LaYH2O4 (Pm), neutral O vacancy (site 1 of 4), 32-atom cell; GGA-PBEsol; mean outward displacement of first-shell atoms from the defect site: 0.071 Å; maximum host-atom displacement: 0.368 Å
orthorhombic zinc aluminum selenide (Pmm2); HSEsol; computed band gap Eg: 2.1 eV; vs lab value: ZnAl2Se4 (I-4): band gap 3.5 eV (single crystal, 298 K)
tetragonal BInN2 (P-4m2), -0.5% isotropic strain within the (110) plane; GGA-PBEsol; out-of-plane strain ε⊥ for the (110) orientation: 0.518 %
tetragonal BiLaTe (P4/nmm); r2SCAN+rVV10; theoretical density: 8.09 g/cc; formation energy with respect to competing phases: -93 meV atom⁻¹; cohesive energy Ec: 4.53 eV/atom; DOS at EF: 0.14 per eV per atom
Sn2(BO3)Br (P321); r2SCAN+rVV10; theoretical density: 4.69 g/cc; formation energy with respect to competing phases: 26 meV atom⁻¹; cohesive energy Ec: 5.04 eV/atom
Cs2K7O3I3 (P4/mmm); r2SCAN+rVV10; static dielectric constant ε0: 10
3R-CuO2Y; HSEsol; computed smallest valence-to-conduction band gap at the same k-point: 4.225 eV
trigonal AlBaHSi (P3m1), -1.6% strain applied along the [0001] axis; GW (G0W0 from PBE); computed smallest valence-to-conduction band gap at the same k-point: 1.609 eV
tetragonal BaClN3 (I-4m2); r2SCAN meta-GGA; E_form: -1.0 eV/atom
β-hafnium nitride bromide; HSEsol; E_form: -1.9 eV/atom
La3Pd4Ge4 (Immm); GGA-PBEsol; magnetic moment per atom: 0.0 Bohr magnetons per atom
ThHfO4 (P21/c); r2SCAN meta-GGA; E_form: -3.9 eV/atom
tetragonal Co4CsP3 (P4mm); r2SCAN meta-GGA; theoretical density: 5.85 g/cc; formation energy with respect to competing phases: 36 meV atom⁻¹; cohesive energy Ec: 4.21 eV/atom; DOS at EF: 0.45 per eV per atom
Ca2MnH6 (Fm-3m); r2SCAN meta-GGA; theoretical density: 2.65 g/cc; formation energy with respect to competing phases: -58 meV atom⁻¹; cohesive energy Ec: 2.90 eV/atom
orthorhombic PtRhV (Cmmm); r2SCAN meta-GGA; modulus of rigidity (G): 140.4 GPa; Young's modulus (Y): 353 GPa
Si grown at 1200 °C and doped with Ga to 10^20 cm⁻³; r2SCAN; log10 of the hole concentration in cm⁻³: 20.00; acceptor energy level: 0.0398 eV; supersaturation expressed as a chemical potential difference: -0.274 eV
tetragonal As3BaCd3K (P4/nmm); r2SCAN meta-GGA; E_form: -0.7 eV/atom
rhombohedral lithium tungstate (R-3); r2SCAN meta-GGA; computed Eg (direct): 5.69 eV
trigonal cadmium metaarsenate (P-31m); GGA-PBEsol; lowest optical phonon frequency at Γ (imaginary shown as negative): 133.4 1/cm; average κL at 300 K: 10.57 W m-1 K-1; phonon thermal conductivity κph in the plane normal to c at 300 K: 12.98 W m-1 K-1; directionally averaged lattice thermal conductivity at 300 K without isotope scattering: 10.73 W m-1 K-1
hexagonal B4CTa2V (P63/mmc); r2SCAN meta-GGA (remark: the magnetic order is undecided); largest atom-resolved magnetic moment: 0.31 Bohr magnetons; saturation magnetisation μ_0M_s: 0.00 T; absolute value of the spin polarization at EF: 0.0 %; min(E_non-FM) − EFM: -3 meV per magnetic atom
hcp magnesium; r2SCAN meta-GGA; atomic volume: 23 Å³ per atom; vs lab value: volume 23.24 Å³/atom (diffraction)
tetragonal Bi2Rh2Sr (I4/mmm); r2SCAN meta-GGA (remark: the magnetic order is undecided); magnetic moment per atom: 0.2 Bohr magnetons per atom
LiMn2O2F3 (Cmcm); a test of r2SCAN+U's magnetic order (no splitting calculated); mean AM spin splitting at the HSE06 level: 0.000 eV
diamond cubic silicon, P_Si, site fraction 1/32; r2SCAN meta-GGA (remark: doubtful: it includes the strain energy of another functional's geometry); ΔE_sub: 0.3 eV
Er2RhPd (P4/mmm), element: H; r2SCAN meta-GGA; average binding energy per inserted H atom: 0.33 eV
orthorhombic FO3V2 (Amm2); r2SCAN+U; theoretical density: 4.51 g/cc; formation energy with respect to competing phases: 7 meV atom⁻¹; DOS at EF: 0.11 per eV per atom; vs lab value: FO3V2 (rutile, P42/mnm): density 4.57 g/cm³ (X-ray density, X-ray cell)
tetragonal AlAsIn2N2 (I-4m2); GGA-PBEsol; bulk modulus B: 110 GPa
orthorhombic BrC2Gd2Mn (Amm2); r2SCAN+rVV10 (remark: the magnetic order is undecided); magnetic moment per atom: 0.0 Bohr magnetons per atom
BiInSb2Te6, freestanding sheet; r2SCAN meta-GGA (remark: doubtful); computed smallest valence-to-conduction band gap at the same k-point: 0.874 eV
CsGaGe2Te6 (P1); HSEsol; E_form: -0.4 eV/atom
cubic AsBr3Ca3 (Pm-3m); HSE06 hybrid DFT; computed Eg (direct): 2.49 eV
tetragonal AgMn4Pd (P4/mmm); r2SCAN meta-GGA; atomic volume: 15 Å³ per atom